Simulation summary

Formula	Symmetry	Theory	Bulk modulus [GPa]	lab value
Fe3Ni	#65	r2SCAN	182	-
NbV2In	#225	PBEsol	147	-
KHgF3	#221	r2SCAN	60	-
Mg4BrClI6	#8	PET-OMAD-S+D3(BJ) (machine-learned potential)	23	-
C28H18Eu2N4O16S2	#2	r2SCAN+rVV10	28	-
Sc2Co5GaB2	#127	r2SCAN	186	-
Cu3AuAl2	#141	r2SCAN	148	-
CaYGa2	#38	r2SCAN	55	-
Sc10Ge3Sb3	P-62m	r2SCAN	85	-
Mn5TeCl9	P-3m1	r2SCAN+rVV10	24	-
BaHg2O3	#71	r2SCAN	95	-
SbSe2	C2/m	r2SCAN+rVV10	26	-
MnAu3(BrO3)6	#2	r2SCAN	17	-
Y8Ge5Sb	#82	r2SCAN	70	-
MgGa2Ge2	#164	r2SCAN	59	-
MgAg5	#155	r2SCAN	93	-
NaPtAlO4	#74	r2SCAN	151	-
NaSrMg	#156	r2SCAN	16	-
VPd2Au6	#12	r2SCAN	155	-
w-BN	-	r2SCAN+rVV10	394	bulk modulus 375 GPa (synchrotron powder diffraction in a diamond anvil cell to 66 GPa)
HfZrTiAl	I-4m2	r2SCAN	96	-
VPt9In2	#123	r2SCAN	229	-
V5Ge2Si	I4/mcm	r2SCAN	153	-
HfMo2O8	P-3m1	r2SCAN	31	-